Task: estimate the PBEsol result for ordered Sc$_{0.5}$Al$_{0.5}$N (space group #123) (ε_[110] = -1%, uniaxial).
Answer: unit-cell parameter a 3.022 Å, c-axis lattice parameter 4.322 Å, density 4.204 g/cm3, average nearest-neighbor distance 2.124 Å, min. Sc–1NN distance 2.124 Å and longest center-to-vertex distance in the Sc coordination polyhedron 2.161 Å

Q: What does PBEsol give for lithium antimonide (space group #225) (ε_[110] = -0.8%, uniaxial)?
A: The mean atomic volume is 17.0 A^3/atom.
Measurements on unstrained Li3Sb (Fm-3m) find a volume of 17.64 Å³/atom (diffraction).

Q: What does PBE give for Cu$_{3}$S$_{4}$Si (space group #31)?
A: The density is 4.03 g/cm3, the atomisation energy per atom is 3.85 eV/atom and the density of states at the Fermi energy is 0.67 per eV per atom.

Task: estimate the PBEsol with the coupling to phonons result for CaLa$_{3}$P$_{2}$Te$_{2}$ (space group #166).
Answer: Sommerfeld constant γ 4.30 mJ/(mol K²)

Task: estimate the LAK result for Zn6WTeN8 (space group Pm) (+2.4% uniaxial strain along [001]).
Answer: mean atomic volume 13.0 A^3/atom

Task: estimate the PBEsol result for beryllium (space group #194) (biaxially strained by -0.75% in the (10$\bar{1}$0) plane).
Answer: electronic DOS in a window of about ±0.2 eV centered on the Fermi energy 0.060 states/eV per atom, directionally averaged bare plasma frequency 5.751 eV, ⟨ρλ⟩ (orientational average) 18.89 10⁻¹⁶ Ω m², E(ε) − E(0) 0.978 meV/atom and average of the two in-plane principal stresses (tension taken as positive) -2.677 GPa

Task: estimate the PBEsol result for L12 NbZn$_{3}$.
Answer: ΔE$_{f}$ -0.17 eV/atom

Q: What does PET-MAD-S 1.6+D3(BJ) (machine-learned potential) give for a free-standing 2D crystal of BiS$_{3}$Sb (space group #8) (2L)?
A: The cleavage energy is 0.34 J m-2.

Task: estimate the PBE result for cubic gallium arsenide (remark: doubtful: the gap is so narrow that the bands may be crossed or inverted).
Answer: theoretical E$_{gap}$ 0.14 eV
When it is measured, the band gap is 1.43 eV (zincblende).

Task: estimate the optB86b-vdW result for CI$_{2}$Sc$_{2}$ (space group #166).
Answer: interlayer slip barrier per unit area 1.10 meV Å⁻²

Task: estimate the PBEsol result for CaB3C3 (space group P-62m) (wavelength: 532, thickness: 10).
Answer: CIE b* -8, CIE 1976 a,b chroma 17, flat-surface absorptance averaged over the solar spectrum 53 %, light transmittance τ$_{v}$ of a layer of thickness 10 nm under daylight illumination 59 %, photon-energy span of the hyperbolic band 1.47 eV and reflectance contrast between polarisations at 532 nm 20 points

Task: estimate the r2SCAN result for CeGaMg (space group #189) (remark: the magnetic order is undecided).
Answer: highest magnetic moment on any atom 1.04 μ_B, μ$_{0M}$ 0.00 T and absolute value of the spin polarization at E$_{F}$ 0.0 %

Task: estimate the r2SCAN+rVV10 result for Ga$_{2}$RaTe$_{4}$ (space group #97).
Answer: ΔE$_{f}$ -0.90 eV/atom

Task: estimate the r2SCAN+U result for Ag$_{3}$Cu$_{3}$Mn$_{2}$O$_{10}$ (space group #2).
Answer: ΔE$_{f}$ -0.96 eV/atom

Task: estimate the r2SCAN result for Co$_{2}$GaNb (space group #123).
Answer: electrical resistivity at 300 K 15.8 μΩ·cm

Task: estimate the PET-OMAD-S (machine-learned potential) result for sodium yttrium sulfide (space group #166).
Answer: bulk modulus B$_{0}$ 47 GPa